DFT-HSE06 gives CmPt2 (Fd-3m) (at 12 GPa) an atomic volume of 18 Å³/atom.
DFT-r2SCAN gives W2N3 (Cm) an atomic volume of 11 Å³/atom.
r²SCAN+rVV10 predicts that Ni2Cu2Al3 (I4mm, no. 107) ((001) biaxial strain, ε = -1.2%) has an atomic volume of 12 Å³/atom.
N12 predicts that V5Ni (Cmmm, no. 65) (pressurized to 1.5 GPa) has an atomic volume of 12 Å³/atom.
rev-vdW-DF2 gives ZrMo8O26 (P-1) an atomic volume of 14 Å³/atom.
DFT-r2SCAN predicts that K2Ag2TeO6 (C2/m) has an atomic volume of 16 Å³/atom.
PET-OMAD-S (machine-learned potential) gives Ba2MgCa (Imm2) an atomic volume of 41 Å³/atom.
DFT-r2SCAN predicts that Y2RhGa2 (C2/m, no. 12) has an atomic volume of 21 Å³/atom.
r²SCAN+rVV10 predicts that Cd2SeTe (Amm2, no. 38) (remark: doubtful: two programs disagree under rev-vdW-DF2) has an atomic volume of 28 Å³/atom.
HSE12 gives A-type Y2O3 an atomic volume of 13 Å³/atom. Experiment gives Y2O3 (Ia-3) a volume of 14.81 Å³/atom (diffraction).
DFT-HSE06 gives stannite Cu2ZnGeSe4 ((001) biaxial strain, ε = -2%) an atomic volume of 22 Å³/atom. Experimentally, unstrained Cu2ZnGeSe4 (I-42m) has a volume of 21.73 Å³/atom (diffraction).
r²SCAN+rVV10 gives KYTe2 (R-3m) an atomic volume of 35 Å³/atom.
DFT-PBEsol gives Rh2Ni4In2BC (I4/mmm) an atomic volume of 12 Å³/atom.
DFT-r2SCAN gives Nb2Ru3Ir3 (Pmmm) an atomic volume of 15 Å³/atom.
DFT-r2SCAN gives Pd4Pt3Ag (C2/m) an atomic volume of 15 Å³/atom.
HSE03 gives VFeO3 (R3c) an atomic volume of 10 Å³/atom.